DFT results

| Formula | Space group | System | Functional | Cell volume per atom [Å³/atom] | measured |
|---|---|---|---|---|---|
| Ti2Cu2AuZn2 | R-3m | - | r²SCAN | 14 | - |
| Ca1 Ni3 | R-3m, rhombohedral | - | LDA | 13 | - |
| RbBrF2 | R-3m | -2.25% biaxial strain in the (0001) plane | r2SCAN+D3(BJ) | 26 | - |
| Nd1 Sn1 Zn1 | P6$_3$/mmc, hexagonal | - | r²SCAN | 25 | - |
| Ni3Zn3Ga2 | Pmmm | - | HSE06 | 13 | - |
| Ba6Nd2Ti4O17 | P63/mmc | - | r²SCAN | 16 | volume 16.05 Å³/atom (diffraction) |
| HfCr2N | P4/nmm | - | r²SCAN | 12 | - |
| Ca4 S5 Sc1 | I4/mmm, tetragonal | - | r²SCAN | 22 | - |
| Sb1 Se2 | C2/m, monoclinic | - | r²SCAN | 29 | - |
| Tl3MnO6 | R-3 | - | r²SCAN | 14 | - |
| layered perovskite strontium pyroniobate | Cmc2$_1$, orthorhombic | - | r2SCAN+D4 | 14 | volume 13.58 Å³/atom (diffraction) |
| Au2 Ca1 S2 | I4$_1$/amd, tetragonal | - | r²SCAN | 22 | - |
| BaCu2Te2 | Pnma | - | r2SCAN+rVV10 | 25 | - |
| Rb4ThO4 | C2/m | - | r²SCAN | 23 | - |
| La2TiO5 | Pnma | - | r2SCAN+U+rVV10 | 15 | volume 15.47 Å³/atom (diffraction) |
| platinum silicide | P4/nmm, tetragonal | - | PBEsol | 14 | PtSi (Pnma): volume 14.95 Å³/atom (diffraction) |
| HgSe | Pnma | - | r2SCAN+rVV10 | 27 | HgSe (F-43m): volume 28.07 Å³/atom (diffraction) |
| C18H12N2O2 | P-1 | - | r2SCAN+rVV10 | 9 | volume 9.83 Å³/atom (diffraction) |
| C3 Ga1 La1 | P6/mmm, hexagonal | - | r²SCAN | 15 | - |
| Ti6Al2P | P-62m | - | PBEsol | 16 | - |
| Cl1 Fe1 O4 Se1 | P4/nmm, tetragonal | - | r2SCAN+U | 15 | - |
| Gd3Rh2Ag | P4/mmm | - | r²SCAN | 22 | - |
| SrTaO2N | Cc | - | r²SCAN | 13 | - |
| Be1 Ge2 N4 Zn1 | I-4, tetragonal | - | r²SCAN | 10 | - |